First-principles data

Y3ScO6 (R3) / HSE06+BSE / lowest direct exciton binding energy: 0.796 eV / spectral position of the lowest-energy bright exciton: 5.591 eV / 589 nm refractive index with excitonic contributions included: 2.089
Ba2SrTe2 (P4/mbm, tetragonal) / r²SCAN+rVV10 / lightness in the CIE L*a*b* color space: 49 / color coordinate a*: 10 / CIE 1976 b* coordinate: 0.00 / CIELAB chroma: 10
indium orthovanadate-V, Ru replacing In, site fraction 1/8 / DFT (r2SCAN) / net magnetic moment of the simulation cell (spin only): 1 μ_B / maximum local spin moment: 0.717 μ_B
Nb7S8 (P3m1), (0001) surface, ending in S over 3 Nb / DFT (r2SCAN) / work function: 4.49 eV
Ca2VO3 (Immm, orthorhombic), uniaxial [010] strain of -1.6% / PBEsol+DMFT / highest long-lived on-site d-electron moment in the paramagnetic (PM) phase: 2.926 μ_B / maximum short-time (τ = 0) d-shell moment: 2.999 μ_B
BaZn2SbAs (P4/nmm) / DFT (r2SCAN) / E_f: -0.63 eV per atom
Tl3TiOF5 (P1) / DFT (r2SCAN) / occupation n_2p per O atom: 4.7 / occupied O 2p band center relative to the valence band maximum: -1.44 eV / occupation n_2p per F atom: 5.6 / occupied F 2p band center relative to the valence band maximum: -3.21 eV
ordered Ga0.875Al0.125Sb (F-43m, cubic), Mg replacing Al / r²SCAN+rVV10 with HSE06 band edges / acceptor level (-/0) above Ev: 0.02 eV / acceptor level (-/0) below Ec: 0.91 eV
Ba3Pd2Bi4 (C2/m) / r²SCAN+rVV10 / plasma frequency: 2.66 eV / root-mean-square Fermi velocity: 4.39 ×10⁵ m/s / resistivity–mean free path product (ρλ): 32.7 ×10⁻¹⁶ Ω m² / lowest Drude plasma frequency: 1.69 eV / ħω_p (max): 3.25 eV / ρλ product along the best axis: 24.6 ×10⁻¹⁶ Ω m²
Rb2CdPb (Cmcm, orthorhombic) / HSE06+D3 / calculated electronic band gap: 0.37 eV
NiCu5Ga2 (P4/mmm, tetragonal) / DFT (r2SCAN) / plasma frequency: 7.62 eV / root-mean-square Fermi velocity: 8.65 ×10⁵ m/s / resistivity–mean free path product (ρλ): 7.50 ×10⁻¹⁶ Ω m² / lowest Drude plasma frequency: 7.04 eV / ħω_p (max): 7.89 eV / ρλ product along the best axis: 7.05 ×10⁻¹⁶ Ω m²
Li3NpV2S6 (C2/m, monoclinic) / DFT (r2SCAN) / energy above hull (E_hull): 1 meV/atom / atomization energy per atom: 4.57 eV per atom / mass density: 4.34 g/cm^3 / ΔEf with SOC: -1.552 eV per atom
Sr2YGaTe5(010) slab (Cmc21, orthorhombic), top layer a half layer of Te, then Te / r²SCAN+rVV10 / surface energy σ: 0.46 J/m2
promethium fluoride (I4/mmm, tetragonal) / DFT (r2SCAN) / E_f: -4.29 eV per atom
Ca2FeIrO6 (C2/m) / hybrid DFT (HSE06) / largest sphere-integrated Fe moment magnitude: 4.01 μ_B / largest sphere-integrated Ir moment magnitude: 0.97 μ_B / largest sphere-integrated O moment magnitude: 0.22 μ_B
Li2ThN2 (P-3m1, trigonal) / TASK / calculated Eg^dir − Eg (TASK): 0.16 eV
C6H6N4O3Pb (P-1) / r²SCAN+rVV10 / electron effective mass: 8.90 m0
tungsten(IV) selenide (P-6m2, hexagonal), at a pressure of 8 GPa / rev-vdW-DF2 / mean atomic volume: 19.9 Å3/atom; vs experiment: WSe2 (P63/mmc) at ambient pressure: volume 20.26 Å³/atom (diffraction)
Y5Ag2Bi (I4/mcm) / DFT (r2SCAN) / electron population outside the atomic regions per formula unit: 0.33
Ba2Ag4In3Ga (P-4m2), -1% uniaxial strain along [110] / DFT (r2SCAN) / mean atomic volume: 26.2 Å3/atom
zinc blende boron nitride (F-43m, cubic), diffusion of B-site Fe via B vacancies, charge state -3, unpaired electrons: 1 / DFT (r2SCAN) / 3D migration energy barrier Em: 4.57 eV / highest TS energy among impurity hops: 1.81 eV
Rb2VI4Br2 (C2/m, monoclinic) / r²SCAN + spin-orbit coupling / orbital magnetic moment of vanadium with spins along the b axis: -0.040 μ_B / orbital magnetic moment of iodine with spins along the b axis: 0.010 μ_B / orbital magnetic moment of bromine with spins along the b axis: 0.004 μ_B / m_orb(V) for M ∥ [0.29 0 1]: -0.038 μ_B / m_orb(I) for M ∥ [0.29 0 1]: 0.009 μ_B / m_orb(Br) for M ∥ [0.29 0 1]: 0.004 μ_B
MnSe2 (P-3m1), on the lattice of MnS2 / hybrid DFT (HSE06) / net spin moment: 1.01 μB per atom; vs experiment: MnSe2 (P-3m1): saturation moment per atom 1.3 μB (monolayer, film, approximate, MBE-grown on GaSe-seeded GaAs)
Ca3In2As4 (Pnnm) / GW (G₀W₀@r²SCAN) / calculated smallest direct band-gap energy Eg,dir: 1.08 eV / VBM quasiparticle weight Z: 0.76 / quasiparticle renormalization factor Z at the CBM: 0.78 / calculated E_gap with SO coupling: 1.03 eV / calculated smallest direct gap including spin–orbit coupling (SOC): 1.03 eV